Simulation summary

At the RPBE level, Pd3Sn2Sb (space group Cmcm) (remark: on (310)) shows a double layer's capacitance in RPBE of 17.3 μF/cm² and a potential of zero charge in RPBE of -0.47 V.

At the r2SCAN+U level, MnInF₄ (space group P-1, No. 2) shows an energy above hull of 54 meV/atom and a density of 5.35 g/cm³.

At the HSE level, Sr₃AlO₄F (space group I4/mcm, No. 140) shows a calculated least direct gap of 6.30 eV.

At the r2SCAN with spin–orbit coupling level, Sc₂MnRu₅B₂ (space group P4/mbm, No. 127) shows a spin magnetisation of 0.18 T.

At the r²SCAN level, K₃Ge₂Nb₃O₁₃ (space group P-62m, No. 189) shows a nearest neighbours (Ge–O) of 1.72 Å, a nearest neighbours (Nb–O) of 1.95 Å and a nearest neighbours (K–O) of 2.69 Å.

In experiments on MgMoO4 (C2/m), the band gap is 4.97 eV (single crystal, optical absorption edge). At the GW (G₀W₀@r2SCAN) level, β-MgMoO₄ shows a calculated band gap of 6.50 eV.

When CoAl (Pm-3m) is measured, a = 2.86 Å. According to rev-vdW-DF2, CsCl-type CoAl has a lattice constant a of 2.837 Å.

According to r2SCAN+rVV10, amorphous Hf–Mg–Sr–O–N (25 at.% Hf, 10.4 at.% Mg, 3.1 at.% Sr, 57.9 at.% O and 3.7 at.% N) (remark: a learned potential made the glass) has an electronic dielectric constant of 4.03 and a static dielectric constant of 17.4.